DFT results

According to DFT (PBEsol), AlGa₄P₄Sb (R3m, no. 160) has a bulk modulus B of 75 GPa.
At the DFT (r2SCAN) level, AcRu₂B₂ (Fddd, no. 70) shows an ε″ (interband, 0.5 eV) of 40, an ε″ (interband, 0.75 eV) of 33, an ε″ (interband, 1 eV) of 27, an ε″ (interband, 1.25 eV) of 21, an ε″ (interband, 1.5 eV) of 17 and an ε″ (interband, 2 eV) of 18.
According to hybrid DFT (HSE06), a (100)-oriented surface of SiSeS (C2/m, no. 12) (outermost layer Se, subsurface S, from the bulk band edges) has a surface electron affinity χ of 3.30 eV.
According to DFT (r2SCAN), ZrPt9Sn2 (P4/mmm) (remark: metallic, and in good metals electrons carry most of the heat) has a K/μ of 3.05, a speed of sound (longitudinal) of 4.27 km/s, a transverse acoustic velocity of 2.04 km/s, an average sound velocity of 2.29 km/s, a ΘD of 269 K and a glass limit of κ_lat of 0.72 W m⁻¹ K⁻¹.
According to r2SCAN+rVV10 with HSE06 band edges, orthorhombic Bi₂Al₄O₉(001) on tetragonal SrO₂(001) has a valence-band offset (Bi₂Al₄O₉ minus SrO₂) of -0.19 eV and a conduction-band offset (Bi₂Al₄O₉ minus SrO₂) of -1.03 eV.
At the DFT (r2SCAN) level, SiAs₉ (C2/m, no. 12) shows a net magnetization of 0.00 μ_B/atom.
According to HSE06 + SOC, n-type carriers in tetragonal silver mercuric iodide has a largest ratio of power factor to scattering time at 300 K of 3.2 ×10¹⁰ W/(m K² s), a largest ratio of power factor to scattering time at 600 K of 8.8 ×10¹⁰ W/(m K² s) and a largest ratio of power factor to scattering time at 900 K of 14 ×10¹⁰ W/(m K² s).
According to r2SCAN+rVV10 with HSE06 band edges, Pbca HfO2(001) on P42/mnm Bi2MgO6(100) has a valence-band offset (HfO₂ minus Bi₂MgO₆) of -0.195 eV and a conduction-band offset (HfO₂ minus Bi₂MgO₆) of 4.75 eV.
According to DFT (r2SCAN), Ca7Ag24PdF48 (Cm) (remark: the magnetic order is undecided) has a max. atomic moment of 0.48 μ_B, a net magnetization of 0.07 T, an unsigned degree of spin polarisation at EF of 100 % and a ferromagnetic stabilization energy relative to the lowest competing magnetic order of 0.6 meV per magnetic atom.
According to r2SCAN with HSE06 band edges, interstitial O in Zr3TiO8 (I-42m) (remark: further charges may be stable) has a ZPL for capture of a valence-band hole (initial charge state -1) of 2.61 eV, a Franck–Condon relaxation energy on hole trapping by the -1 charge state of 2.01 eV, an average phonon energy ⟨ħω⟩ for hole trapping at a defect of charge -1 of 31 meV, a lower bound on the HR factor for hole capture at charge -1 of 64.1 and a classical activation energy for non-radiative capture of a hole by the defect with charge -1 of 0.04 eV.
At the r2SCAN+U+rVV10 level, Tutton salt (NH₄)₂Ni(SO₄)₂·6H₂O shows a V/N of 8.3 Å^3/atom. In the lab, it shows a volume of 8.77 Å³/atom (diffraction).
According to DFT (r2SCAN), ScPt₂Zn₂Ga₂ (R3̄m, no. 166) has a N_3d(EF) of Sc in states/(eV·Sc atom) of 1.06, a N_5d(EF) of Pt in states/(eV·Pt atom) of 0.21, a N_3d(EF) of Zn in states/(eV·Zn atom) of 0.016, a N_4s(EF) of Ga in states/(eV·Ga atom) of 0.055 and a N_4p(EF) of Ga in states/(eV·Ga atom) of 0.48.
At the HSE06 + SOC level, holes in BaSrTiS4 (P21/m) shows an absolute Seebeck coefficient S(T = 900 K) at doping level N = 1e+18 cm⁻³ of 733 μV/K, an absolute Seebeck coefficient S(T = 900 K) at doping level N = 1e+19 cm⁻³ of 535 μV/K, an absolute Seebeck coefficient S(T = 900 K) at doping level N = 1e+20 cm⁻³ of 336 μV/K and an absolute Seebeck coefficient S(T = 900 K) at doping level N = 1e+21 cm⁻³ of 140 μV/K.
According to DFT (r2SCAN), C11b Cr2Al (I4/mmm) (+1.6% biaxial strain in the (110) plane, other dimensions held) has a mean density of states in a window of roughly ±0.2 eV centred on EF of 0.790 states/eV per atom, a Fermi velocity averaged over the Fermi surface of 2.989 10⁵ m/s, an elastic strain energy of 8.889 meV atom⁻¹ and a mean in-plane stress σ∥ (positive = tensile) of 6.939 GPa.
At the r2SCAN+rVV10 with HSE06 band edges level, P-6m2 NbN(10-12) on Pnma SrSnO3(010), fit 2 (remark: this method failed a lab check: a barrier's change between two metals on one substrate) shows an n-type Schottky barrier of -0.184 eV and a p-type Schottky barrier of 3.76 eV.
At the DFT (r2SCAN) level, Cu₂GeSe₃ (copper germanium selenide) (Cc, no. 9) shows an elastic shear modulus of 29.6 GPa, a modulus of elasticity of 77.4 GPa, a Poisson's ratio σ of 0.31, a theoretical density of 5.61 g/cm3, a hydrostatic bulk modulus of 67.5 GPa and a universal elastic anisotropy index of 0.79. Experiment gives Cu2GeSe3 (Imm2) a density of 5.57 g/cm³.
At the DFT (r2SCAN) level, the (12-30) surface of TaNb3N4 (P-6) shows a surface formation energy of 2.96 J/m2.
At the DFT (r2SCAN) level, the V_Al× defect in Fe₈Al₂Si (C2/m, no. 12) (under aluminum-rich conditions) shows a formation enthalpy of 2.51 eV.
At the hybrid DFT (HSE06) level, BaCa3O4 (Cmmm) (at 4.5 GPa) shows a calculated direct gap Eg,dir of 4.290 eV.
According to DFT (r2SCAN), W₄BeB₃ (Pmm2, no. 25) has a ħω_p (intraband, unscreened) of 6.22 eV, a smallest principal value of unscreened ħω_p of 5.60 eV, a plasmonic figure of merit −ε′/ε″ at 633 nm of 0.25, a solar-weighted absorptance of an optically thick sample of 36 %, a daylight transmission at 10 nm thickness of 25 % and a spectral extent of optical hyperbolicity of 0.00 eV.
According to DFT (r2SCAN), HgNi2S3 (P-3m1) has a C_abs/V of a small sphere in water (400–700 nm) of 17 μm²/μm³ and a C_abs/V of a small sphere in water (700–1350 nm) of 6.3 μm²/μm³.
At the hybrid DFT (HSE06) level, K₂BaCd₂Se₄ (C2/m, no. 12) shows a calculated energy band gap of 2.21 eV.
According to AM05, ZrCoNiSi₂ (I4̄m2, no. 119) (ε_[001] = -1%, uniaxial) has a calculated energy band gap of 0.00 eV.
At the DFT (r2SCAN) level, Cd₂ZnSe₂S (Cm, no. 8) shows a V/N of 25.4 Å^3/atom.
At the DFT (r2SCAN) level, ScTiGe (P4/nmm, no. 129) shows a DOS(EF) of 0.63 per eV per atom.
According to r2SCAN+D3, alpha-zirconium (P6₃/mmc, no. 194) has a bulk modulus B of 97 GPa. When it is measured, the bulk modulus is 93.1 GPa (298 K, ultrasonic sound velocities).
At the DFT (r2SCAN) level, V₃FeRh₂ (Cmmm, no. 65) shows a N_3d(EF) of V in states/(eV·V atom) of 1.16, a N_3d(EF) of Fe in states/(eV·Fe atom) of 0.66 and a N_4d(EF) of Rh in states/(eV·Rh atom) of 0.49.
According to r2SCAN+rVV10, C₁₃H₁₁N (P2₁, no. 4) has an electric field gradient Vzz at N of -8.99 ×10²¹ V/m², an asymmetry parameter of the electric field gradient at N of 0.11, a magnitude of CQ(N) of 4.44 MHz and a highest-frequency N NQR line of 3.46 MHz.
At the DFT (r2SCAN) level, OsTe2 (Pnnm) (at 300 K) shows a 50% quantile of the κL-weighted phonon frequency distribution for a 100 nm grain size of 98 1/cm and a 90% quantile of the κL-weighted phonon frequency distribution for a 100 nm grain size of 155 1/cm.
At the DFT (r2SCAN) level, La₂Pd₄Zn₃In (P4̄m2, no. 115) shows a ħω_p (intraband, unscreened) of 4.26 eV, a smallest principal value of unscreened ħω_p of 3.70 eV, a ħω of the lowest plasmon of 11.13 eV, a plasmonic figure of merit −ε′/ε″ at 633 nm of 0.61, a solar-weighted absorptance of an optically thick sample of 34 % and a daylight transmission at 10 nm thickness of 35 %.
According to r2SCAN+rVV10, C10H8ClNO (P-1) has a shortest H–O distance of 0.98 Å, a shortest C–H distance of 1.08 Å, a shortest C–N distance of 1.30 Å, a closest C–C contact distance of 1.37 Å and a shortest C–Cl distance of 1.75 Å.
At the DFT (r2SCAN) level, V2WB6 (P6/mmm) shows a bare plasma frequency ωpl of 6.30 eV, a Fermi-surface rms average of vF of 5.54 ×10⁵ m/s, a resistivity–mean free path product (ρλ) of 7.39 ×10⁻¹⁶ Ω m², a smallest intraband plasma frequency of 5.91 eV, a max. plasma freq. of 7.02 eV and a product of bulk resistivity and mean free path (ρ0λ) along the optimal axis of 5.88 ×10⁻¹⁶ Ω m².